Calculated properties

Task: estimate the r2SCAN meta-GGA result for In$_4$ZrTe$_4$ (space group P-1).
Answer: formation enthalpy -0.51 eV per atom

Task: estimate the GGA-PBEsol result for AuNi$_7$ (space group Fm-3m) (remark: without LO-TO splitting).
Answer: top zone-centre optical mode 310 cm-1

Q: What does r2SCAN meta-GGA give for BaPdSb$_2$ (space group Cmcm)?
A: The T$_c$ using a Morel–Anderson pseudopotential μ* of 0.10 is 0.24 K and the T$_c$ using a Morel–Anderson pseudopotential μ* of 0.16 is 0.00 K.

Q: What does r2SCAN+rVV10 give for potassium hexachlorotantalate(IV) (space group Fm-3m)?
A: The distance to the convex hull is 7 meV per atom, the E$_{coh}$ is 3.96 eV per atom, the crystal density is 3.33 g/cm³ and the formation energy with SOC is -1.952 eV per atom.
As measured, it has a formation enthalpy of -1684 kJ/mol, or -1.939 eV/atom (powder, 298.15 K, National Bureau of Standards evaluation of thermochemical measurements). As measured, K2TaCl6 (phase not stated) has a density of 3.017 g/cm³.

Task: estimate the r2SCAN meta-GGA result for ZrNiGe (space group Pnma).
Answer: minimal coincident interface area with diamond(001) within 2% mismatch 152 Å² and film strain on (001) diamond in the best-matching simple epitaxial relationship 8.2 %

Q: What does r2SCAN meta-GGA give for Dy$_3$GaS$_6$ (space group Cmc2$_1$) (T = 600 K)?
A: The median MFP of heat-carrying phonons is 32 nm, the median speed of heat-carrying phonons is 2.3 km/s and the median lifetime of heat-carrying phonons is 12 ps.

Task: estimate the r2SCAN meta-GGA result for tetragonal lutetium pyrogermanate.
Answer: ν of the strongest IR band 683 cm-1, IR intensity of the most intense mode 1645 km/mol, total IR intensity 7415 km/mol and highest LO frequency of the IR-active modes 912 cm-1

Q: What does r2SCAN meta-GGA give for Sr$_3$Cu$_4$Zn$_2$ (space group C2/m)?
A: The incompressibility is 44 GPa.

Task: estimate the GGA-PBEsol result for LiTi$_2$N$_3$ (space group Immm).
Answer: incompressibility 219 GPa

Task: estimate the HLE17 result for NbV$_5$ (space group P-3m1) (-2% axial strain in the [0001] direction).
Answer: density of states within about 0.2 eV of the Fermi energy 1.834 states/eV per atom

Task: estimate the r2SCAN meta-GGA result for a neutral Ta vacancy (site 1 of 2) in ordered Ta$_{0.75}$Nb$_{0.25}$W (space group Pmmm) (32-atom simulation cell, with respect to the elemental phases).
Answer: formation enthalpy 5.16 eV

Q: What does BLYP give for wurtzite magnesium selenide (space group P6$_3$mc) ((10-10) plane strained biaxially by -4.5%, remaining dimensions unchanged)?
A: The lowest Γ-point phonon frequency excluding acoustic modes (imaginary reported as negative) is 66.85 cm-1.

Q: What does r2SCAN50 give for SrIn$_2$I$_4$ (space group C2/m) (under biaxial strain of -2.4% in the (010) plane)?
A: The calculated minimum direct energy gap is 4.956 eV.

Task: estimate the r2SCAN+rVV10 result for SiAsSe3 (space group R-3).
Answer: C$_{11}$ 73.9 GPa, C$_{12}$ 20.7 GPa, C$_{13}$ 5.6 GPa, C$_{33}$ 13.2 GPa, C$_{44}$ 3.3 GPa and C$_{14}$ -0.1 GPa

Q: What does HSE06 hybrid DFT give for the (010) surface of MnPO4·H2O (space group C2/c) (ending in 2 O over 2 H and P, from the bulk band edges)?
A: The surface electron affinity (EA) is 5.29 eV.

Task: estimate the r2SCAN meta-GGA result for HfGa$_3$ (space group Pm-3m).
Answer: N(E$_F$) including spin-orbit coupling 0.33 per eV per atom

Q: What does r2SCAN meta-GGA give for LiCaCoH6 (space group F-43m)?
A: The principal EFG component V$_{zz}$ at the Li site is 0.00 ×10²¹ V/m², the principal EFG component V$_{zz}$ at the Ca site is 0.00 ×10²¹ V/m², the principal EFG component V$_{zz}$ at the Co site is 0.00 ×10²¹ V/m², the principal EFG component V$_{zz}$ at the H site is 1.00 ×10²¹ V/m², the electric field gradient asymmetry η at the hydrogen nucleus is 0.33 and the magnitude of e²qQ/h at the H site is 0.069 MHz.

Task: estimate the r2SCAN meta-GGA result for La$_6$Ge$_2$RuS$_{14}$ (space group P3).
Answer: principal EFG component V$_{zz}$ at the Ru site -0.81 ×10²¹ V/m², electric field gradient asymmetry η at the ruthenium nucleus 0.00, magnitude of e²qQ/h at the Ru site 9.04 MHz and maximum ruthenium nuclear quadrupole resonance (NQR) frequency 2.71 MHz

Q: What does r2SCAN meta-GGA give for Ca4N2HCl (space group R-3m) (remark: doubtful)?
A: The m$_h$* (harmonic average over directions) is 2.951 m_e.

Q: What does r2SCAN meta-GGA give for Sr$_3$SbBO$_3$ (space group P6$_3$/mmc)?
A: The m$_e$* in the ab plane is 0.69 m_e and the electron effective mass along c is 1.8 m_e.

Task: estimate the MACE-MPA-0 (machine-learned potential) result for MgCdZnSe$_3$ (space group P1).
Answer: aggregate shear-wave velocity V$_S$ 1.988 km/s and Debye temperature from elastic constants 221.6 K

Task: estimate the SOGGA result for ordered Mg$_{0.5}$Zn$_{0.5}$Pb$_3$S$_4$ (space group P-1) (remark: doubtful).
Answer: electron band mass 0.24 m_e

Q: What does r2SCAN meta-GGA give for MgPd$_2$PtB (space group P4/mmm)?
A: The Fermi-level density of states is 0.50 per eV per atom.

Q: What does MACE-MPA-0 (machine-learned potential) give for NaKSe (space group Cmme)?
A: The lowest Γ-point phonon frequency excluding acoustic modes (imaginary reported as negative) is -77.18 cm-1.

Task: estimate the r2SCAN meta-GGA result for HfPtCu (space group Cmcm).
Answer: interband contribution to ε$_2$ at 0.5 eV 36, interband contribution to ε$_2$ at 0.75 eV 32, interband contribution to ε$_2$ at 1 eV 32, interband contribution to ε$_2$ at 1.25 eV 27, interband contribution to ε$_2$ at 1.5 eV 25 and interband contribution to ε$_2$ at 2 eV 13

Q: What does r2SCAN meta-GGA give for Ni2PtZn (space group I4/mmm)?
A: The interband contribution to ε$_2$ at 3 eV is 10 and the interband contribution to ε$_2$ at 5 eV is 5.6.

Q: What does PET-OMat-S (machine-learned potential) give for ordered Ga$_{0.75}$Al$_{0.25}$P$_{0.5}$Sb$_{0.5}$ (space group P3m1) (+1% axial strain in the [11-20] direction)?
A: The lowest Γ-point phonon frequency excluding acoustic modes (imaginary reported as negative) is 38.03 cm-1.

Q: What does r2SCAN and r2SCAN+rVV10 give for zinc indium telluride (space group I-4) (remark: signs depend on the cell's orientation)?
A: The bare electronic contribution to r$_{63}$ is 4.85 pm/V, the bare electronic contribution to r$_{41}$ is 4.95 pm/V, the bare electronic contribution to r$_{51}$ is 0.20 pm/V and the bare electronic contribution to r$_{13}$ is 0.20 pm/V.

Task: estimate the r2SCAN meta-GGA result for ZrTi2Pd4Sb4 (space group I-42m).
Answer: distance to the convex hull 9 meV per atom, E$_{coh}$ 4.49 eV per atom, crystal density 7.63 g/cm³ and formation energy with SOC -0.702 eV per atom

Q: What does GGA-PBEsol give for MnCo$_2$Pb (space group Fm-3m)?
A: The lowest Γ-point phonon frequency excluding acoustic modes (imaginary reported as negative) is 179.8 cm-1.

Task: estimate the r2SCAN+rVV10 with HSE06 band edges result for TlBr(100) contacted by Ir$_3$Si$_4$(100) (remark: this method failed a lab check: a barrier's change between two metals on one substrate).
Answer: barrier height Φ$_{Bp}$ 1.69 eV

Q: What does r2SCAN meta-GGA give for Zr$_2$Ni$_2$Zn (space group P4/mbm)?
A: The shear modulus is 48.9 GPa, the modulus of elasticity in tension is 131 GPa, the ν is 0.34, the crystal density is 7.57 g/cm³, the bulk modulus (K) is 140 GPa and the A^U is 0.28.